Simulation summary

At the r2SCAN level, Tm3S2 (space group R-3m) shows a formation energy of -1.78 eV per atom.
When ZnCoP2O7 (P21/c) is measured, the volume is 10.92 Å³/atom (294 K, diffraction). At the r²SCAN+U level, ZnCoP2O7 (space group P21/c) shows a V/N of 11.0 Å3/atom.
According to r²SCAN+rVV10, Ba2LaAlSe5 (space group Cmc21) has an energy above the hull (EAH) of 26 meV atom⁻¹, a cohesive energy E_c of 4.91 eV per atom and a volumetric mass density of 5.08 g/cm^3.
According to r2SCAN, La3Pt3Ga (space group C2/m) has a La 5d orbital occupancy per atom of 2.1, an occupied La 5d band centre relative to E_F of -2.63 eV, a La 4f orbital occupancy per atom of 0.2, an occupied La 4f band centre relative to E_F of -2.33 eV, a Pt 5d orbital occupancy per atom of 8.9 and an occupied Pt 5d band centre relative to E_F of -3.45 eV.
At the PBEsol+DMFT at 600 K with a fixed double counting level, TiMnFeAl (space group F-43m) (double counting: fixed, bands: pbesol, kelvin: 600) shows a spectral weight on magnetic ions normalised to the total at the poorer edge of the DMFT energy gap, assigned 0 if there is no gap or a broad band sets it of 0.00 %.
At the r²SCAN+U+rVV10 level, KLiMnBr6 (space group P312) shows an energy above the hull (EAH) of 121 meV atom⁻¹ and a volumetric mass density of 3.56 g/cm^3.
When SrCoO3 (Pm-3m) is measured, the ordered moment is 2.5 μB (cubic perovskite, single crystal, for Co, high-pressure synthesis) and the saturation moment per atom is 0.5 μB (cubic perovskite). According to r2SCAN, cubic perovskite strontium cobaltite has a site magnetic moment (max.) of 2.28 μB, a magnetic polarization J of 0.64 T, an abs((N_↑ − N_↓)/(N_↑ + N_↓)) at E_F of 62 % and an energy of the lowest non-ferromagnetic order relative to the ferromagnetic state of 35 meV per magnetic atom.
According to r²SCAN+rVV10 with HSE06 band edges, the oxygen vacancy in dilithium naphthalenedicarboxylate (space group P21/c) (4e site (0.1, 0.67, 0.57)) has an E_ZPL (electron capture, initial charge +1) of 1.77 eV, a relaxation energy for electron capture in charge state +1 of 1.05 eV, an average phonon energy for electron capture in charge state +1 of 74 meV, a S (Huang–Rhys, lower bound) for e⁻ capture at q = +1 of 14.1, a classical CC-diagram barrier to nonradiative electron trapping by a defect of charge +1 of 0.12 eV and a peak emission energy E_em for electron capture at charge +1 (if radiative) of 0.72 eV.